Calculated properties

We ran DFT-r2SCAN on Sb6O7(SO4)2 (space group Ccc2, No. 37) and found that its spontaneous polarisation is 59.4 μC/cm², its switching barrier upper bound is 59.5 meV/atom, its polar well depth upper bound is 59.5 meV/atom, its ideal switching field upper bound is 25.1 MV/cm and its non-polar reference's energy above the crystal is 59.5 meV/atom.

When NiAsO2 (space group R-3m, No. 166) is calculated with r2SCAN+U, the states at the Fermi level is 0.21 per eV per atom.

We ran r2SCAN+rVV10 on BaSnTe2 (space group P21/c, No. 14) (at 300 K) and found that its frequency below which heat is carried in 100 nm grains (50%) is 47 cm-1 and its frequency below which heat is carried in 100 nm grains (90%) is 100 cm-1.

When PbPd2Pa2S6 (space group P-1, No. 2) is calculated with DFT-r2SCAN, the mean electron effective mass is 2.50 m_e.

We ran rSCAN on Sc2Al3 (space group P4/m) and found that its volume is 18.7 Å³/atom.

When cinnabar-type HgSe (space group P3221) (+3.6% shear strain between [11-20] and [1-100]) is calculated with r2SCAN+D3(BJ), the onset of strong absorption (10 per μm) is 2.257 eV, the reflectance at 589 nm is 36.85 %, the refractive index at 589 nm is 4.079, the extinction coefficient at 589 nm is 0.200, the refractive index at 193 nm is 1.093 and the extinction coefficient at 193 nm is 1.744. Experiment gives unstrained HgSe (F-43m) a refractive index of 3.46 (at 589 nm).

We ran DFT-r2SCAN on Ca2PdAuAl4 (space group Amm2, No. 38) and found that its field gradient Vzz (Pd) is 4.57 ×10²¹ V/m², its field gradient's asymmetry (Pd) is 0.42, its quadrupole coupling size (Pd) is 73.0 MHz and its highest NQR line (Pd) is 21.2 MHz.

When BiRhS (space group P213) is calculated with DFT-r2SCAN, the hole Frohlich coupling is 0.150, the hole polaron binding is 3.3 meV, the hole polaron mass is 0.39 m_e and the mean longitudinal polar phonon is 22 meV.

We ran DFT-r2SCAN on Ti3Nb2In3 (space group Immm, No. 71) and found that its net magnetic moment is 0.00 μB/atom.

We ran DFT-PBEsol on Mg4TaNbN6 (space group Cm, No. 8) (at 5 GPa) (remark: without LO-TO splitting) and found that its highest zone-center phonon frequency is 827 cm-1.

When barium nickel fluoride (space group Cmc21, No. 36) is calculated with r2SCAN+U, the mean Bader basin volume (Ba) is 23.2 Å³, the mean Bader basin volume (Ni) is 8.8 Å³ and the mean Bader basin volume (F) is 13.9 Å³.

When C8H6F3N5O2 (space group P-1, No. 2) is calculated with r2SCAN+rVV10 shifted to the HSE06 gap, the refractive index at long wavelengths is 1.70, the electronic permittivity is 2.90, the refractive index at 589 nm is 1.74, the birefringence at long wavelengths is 0.445, the birefringence at 589 nm is 0.499 and the Abbe number is 24.

We ran DFT-r2SCAN on Cu4Zn5Ga (space group C2/m, No. 12) and found that its permittivity at 633 nm (ε1) is -20 and its permittivity at 633 nm (ε2) is 17.

We ran DFT-r2SCAN on tau-Co20Al3B6 and found that its bulk modulus is 219 GPa.

When interstitial Cu in amorphous Sc2O3 (mean over sites) is calculated with DFT-HSE06 (remark: this method failed its lab check; a learned potential made the glass), the transition level above valence band (0/-1) is 4.00 eV, the transition level below conduction band (0/-1) is 1.49 eV, the transition level above valence band (+1/-1) is 4.26 eV and the transition level below conduction band (+1/-1) is 1.23 eV.

We ran DFT-r2SCAN on LaCoBN (space group P4/nmm, No. 129) and found that its mean interband ε2 from 800 to 2500 nm is 14.

We ran DFT-r2SCAN on V2Fe3Zn (space group P4/mmm, No. 123) and found that its unscreened plasma energy of free electrons is 2.89 eV, its least unscreened plasma energy over polarisations is 1.68 eV, its lowest plasmon is 15.06 eV, its sunlight absorbed by an opaque piece is 41 %, its daylight through a 10 nm film is 18 % and its width of hyperbolic range is 0.00 eV.

We ran DFT-r2SCAN on La3IrIn3Si2 (space group P-62m) and found that its states at Fermi level with spin-orbit coupling is 0.27 per eV per atom.

When Br at the S position in barium hexathiohypodiphosphate (space group P21/c, No. 14) (site 4e at 0.31 0.53 0.25, in the growth that favours it most) is calculated with r2SCAN+rVV10 with HSE06 band edges, the formation energy with Fermi level at valence band top (charge +1) is -0.58 eV, the formation energy with Fermi level at valence band top (charge 0) is 1.54 eV and the formation energy with Fermi level at valence band top (charge -1) is 3.76 eV.

When Rb2CePuS4 (space group P2/m, No. 10) is calculated with r2SCAN+rVV10, the formation energy is -2.04 eV/atom.

We ran DFT-r2SCAN on a (100)-oriented La2NiIrZn4 surface (space group Amm2, No. 38) (outermost layer a half layer of Zn, subsurface LaNi) and found that its work function is 3.64 eV.

When α-cesium tin iodide is calculated with r2SCAN+rVV10, the volume is 46.6 Å³/atom. Experiment gives CsSnI3 (Pnma) a volume of 43.59 Å³/atom (300 K, diffraction).

When BiMgTeO6 (space group P-31c, No. 163) is calculated with DFT-r2SCAN, the volume is 12.3 Å³/atom.

We ran r2SCAN+rVV10 on PdCrTe6 (space group P-1, No. 2) and found that its nearest neighbours (Cr–Te) is 2.64 Å and its nearest neighbours (Pd–Te) is 2.73 Å.